Calculated properties

When SnAlPd₄Ba₂ (space group P3̄m1, trigonal) is calculated with DFT (r2SCAN), the N(E_F) including spin-orbit coupling is 0.54 per eV per atom.
We ran DFT (r2SCAN) on Tl5InO4 (space group C2/m) and found that its r2SCAN band gap without spin-orbit coupling is 0.52 eV.
We ran r2SCAN with HSE06 band edges on silicon-site phosphorus (P(Si)) in Ag₆SiO₈Se (space group I4₁/amd, tetragonal) (in equilibrium with the phases into which the crystal would decompose) (remark: further charges may be stable) and found that its defect formation energy E^f for a mid-gap Fermi level is 0.21 eV.
When N on O's site next to a vacancy of O in MgO (space group Fm-3m) is calculated with DFT (r2SCAN) (remark: N_O–v_O(+5) may not be converged), the (2+/5+) CTL above the VBM is -0.82 eV.
When SrB₂S₄ (space group Cccm, orthorhombic) is calculated with the study of doping limits (r2SCAN, against HSE06's band edges), the lowest Fermi level attainable by p-type doping, referenced to the VBM is 0.20 eV, the n-type pinning energy below the CBM is 0.91 eV and the larger of the doping-limit offsets E_C − E_lim(n) and E_lim(p) − E_V is 0.91 eV.
We ran HSE06 + SOC on valence-band holes in SnZrTe₄ (space group Cmc2₁, orthorhombic) and found that its Seebeck coefficient at 600 K and a carrier concentration of 1e+18 cm⁻³ is 397 μV/K, its Seebeck coefficient at 600 K and a carrier concentration of 1e+19 cm⁻³ is 270 μV/K, its Seebeck coefficient at 600 K and a carrier concentration of 1e+20 cm⁻³ is 112 μV/K and its Seebeck coefficient at 600 K and a carrier concentration of 1e+21 cm⁻³ is 42 μV/K.
When CaCu4As2 (space group P42/mnm) is calculated with DFT (r2SCAN), the σ_abs/V for a small spherical nanoparticle in water at λ = 400–700 nm is 15 μm²/μm³ and the σ_abs/V for a small spherical nanoparticle in water at λ = 700–1350 nm is 5.4 μm²/μm³.
We ran r2SCAN + SOC on valence-band holes in ScCuBaSe₃ (space group Cmcm, orthorhombic) (remark: The undoped crystal's own electrons and holes change the coefficient by 10 μV/K or more up to 10¹⁸ per cm³ at 900 K, and the second set's often at heavier doping and lower temperature too. Those values hang on the gap, and on giving electrons and holes the same relaxation time. r2SCAN usually makes a gap too narrow. HSE06 gives these bands a gap of 1.37 eV) and found that its Seebeck coefficient at 300 K and a carrier concentration of 1e+18 cm⁻³ is 431 μV/K, its Seebeck coefficient at 300 K and a carrier concentration of 1e+19 cm⁻³ is 240 μV/K, its Seebeck coefficient at 300 K and a carrier concentration of 1e+20 cm⁻³ is 99 μV/K and its Seebeck coefficient at 300 K and a carrier concentration of 1e+21 cm⁻³ is 39 μV/K.
We ran DFT (r2SCAN) on the (001) surface of KAsO3 (space group P212121) (ending in O over K, from the bulk band edges) and found that its surface ionisation energy is 7.02 eV.
When C₁₀H₁₅Br₂Cl₃O (space group P2₁, monoclinic) is calculated with r2SCAN+rVV10, the elastic constant C46 is 1.3 GPa.
When a neutral oxygen monovacancy (V(O)) in IrCa₃O₆ (space group R3̄, rhombohedral) (site 18f at 0.03 0.19 0.4, O-rich) is calculated with DFT (r2SCAN), the formation energy before geometry optimization is 4.14 eV and the change in total magnetic moment is 0.1 μ_B.
We ran r2SCAN+rVV10 on Cr₂CdSe₄ spinel and found that its single-crystal elastic constant C33 is 99.3 GPa, its single-crystal elastic constant C44 is 37.4 GPa and its single-crystal elastic constant C66 is 37.4 GPa.
We ran PBEsol+DMFT on Rh3Te4 (space group R-3m) and found that its maximum dynamically screened moment of a d shell in the paramagnetic state is 0.075 μ_B, its largest instantaneous d-shell magnetic moment is 1.174 μ_B and its quasiparticle mass renormalisation is 1.081.
We ran DFT (r2SCAN) on In₅Ba₅Si (space group P6̄m2, hexagonal) and found that its CIELAB lightness L* is 78, its color coordinate a* is 2, its colour coordinate b* is 2 and its chroma in the CIE L*a*b* colour space is 3.
When ZnNiSnO₉P₂ (space group Pnma, orthorhombic) is calculated with r2SCAN+U, the Zn-site V_zz is -2.42 ×10²¹ V/m², the η of the EFG at Zn is 0.07, the magnitude of C_Q(Zn) is 7.14 MHz, the highest pure quadrupole resonance frequency of zinc is 2.14 MHz, the Ni-site V_zz is -4.50 ×10²¹ V/m² and the η of the EFG at Ni is 0.60.
When ZnBi₃Ba₄O₁₂ (space group Im3̄m, cubic) is calculated with DFT (r2SCAN), the avg. Bader charge (Ba) is 1.61 e, the avg. Bader charge (Bi) is 2.45 e, the avg. Bader charge (Zn) is 1.40 e and the avg. Bader charge (O) is -1.27 e.
We ran DFT (r2SCAN) on Nb₂UO₇(001) (space group Cmcm, orthorhombic) and found that its WF is 4.58 eV.
We ran DFT (PBEsol) on RbScS2 (space group R3m) and found that its cell volume per atom is 23.6 A^3/atom. In the lab, RbScS2 (R-3m) shows a volume of 23.98 Å³/atom (293 K, diffraction).
We ran AM05 on CuNiCo₅ (space group I4mm, tetragonal) (remark: doubtful: it includes the strain energy of another functional's geometry) and found that its formation energy from the elements is 0.06 eV per atom.
When KBS₂O₈ (space group P4/ncc, tetragonal) (at 600 K) is calculated with DFT (r2SCAN), the lattice contribution to the thermal conductivity is 1.3 W/(m·K), the monoisotopic lattice thermal conductivity is 1.3 W/(m·K), the lattice thermal conductivity of a polycrystal with 100 nm grains is 1.2 W/(m·K), the lattice thermal diffusivity is 0.46 mm²/s and the heat capacity at constant volume (C_v) is 2.73 MJ/(m³ K).
We ran strained cells' levels (r2SCAN, without spin-orbit coupling) on Ni₃K₂Se₄ (space group Fddd, orthorhombic) and found that its hole deformation potential is 1.6 eV.
When TaCa₂N₃ (space group Cmc2₁, orthorhombic) is calculated with DFT (r2SCAN), the P_sp is 55.4 μC/cm², the upper limit of the energy barrier to polarisation reversal is 50.0 meV per atom, the upper bound on the polar well depth is 50.0 meV per atom, the upper limit on the intrinsic ferroelectric switching field E_sw is 14.7 MV/cm and the excess energy of the non-polar reference phase over the polar crystal is 50.0 meV per atom.
When Lu₂BaS₄ (space group Pnma, orthorhombic) (at 300 K) is calculated with DFT (r2SCAN), the third-order anharmonic force in classically sampled thermal configurations as a percent of the harmonic force is 17, the percentage of the inverse lifetime of heat-carrying phonons due to four-phonon collisions is 4 and the tunnelling contribution as a percentage of thermal conductivity is 5.
When Lu₄Sr₃O₉ (space group R3, rhombohedral) (at 600 K) is calculated with DFT (r2SCAN), the third-order anharmonic force in classically sampled thermal configurations as a percent of the harmonic force is 22, the percentage of the inverse lifetime of heat-carrying phonons due to four-phonon collisions is 12 and the tunnelling contribution as a percentage of thermal conductivity is 29.
We ran DFT (r2SCAN) on Mn₃YGe₂ (space group P6₃/mmc, hexagonal) and found that its magnetisation μ_0M is 0.32 T and its DOS spin polarization at E_F is -32 %.
We ran r2SCAN+U on TaFeBaO₅ (space group R3̄m, rhombohedral) and found that its calculated minimum direct band gap is 1.73 eV.
When Ni₂In₂Te (space group P6̄m2, hexagonal) is calculated with PET-OMat-S (machine-learned potential), the min. optical phonon freq. at Γ (imag. as negative) is 36.98 cm-1.
We ran hybrid DFT (HSE06) on Hg₄SSe₃ (space group C2/m, monoclinic) and found that its calculated band gap E_g is 0.00 eV.
We ran r2SCAN+rVV10 on C2H8I3NSn (space group Pna21) and found that its avg. Bader charge (N) is -1.09 e, its avg. Bader charge (H) is 0.17 e, its avg. Bader charge (Sn) is 0.95 e, its avg. Bader charge (C) is 0.24 e and its avg. Bader charge (I) is -0.57 e.
When CuPtLa (space group P6̄m2, hexagonal) is calculated with DFT (r2SCAN), the nearest-neighbour bond length d(Pt–Cu) is 2.52 Å and the nearest-neighbour bond length d(La–Cu) is 3.20 Å.
We ran hybrid DFT (HSE06) on oxygen-site nitrogen (N(O)) in cubic Y₂O₃ (space group Ia3̄, cubic) and found that its (2+/4+) CTL above the VBM is 1.28 eV, its (2+/4+) CTL below the CBM is 4.38 eV, its (0/2+) CTL above the VBM is 1.78 eV, its (0/2+) CTL below the CBM is 3.88 eV, its (−/0) CTL above the VBM is 2.44 eV and its (−/0) CTL below the CBM is 3.22 eV.
When In₃Cu₃AuAg₂Y₃ (space group Imm2, orthorhombic) is calculated with DFT (PBEsol), the longitudinal sound velocity v_l (polycrystalline) is 3.923 km/s, the v_t (polycrystal) is 1.855 km/s and the θ_D from elastic constants is 232.7 K.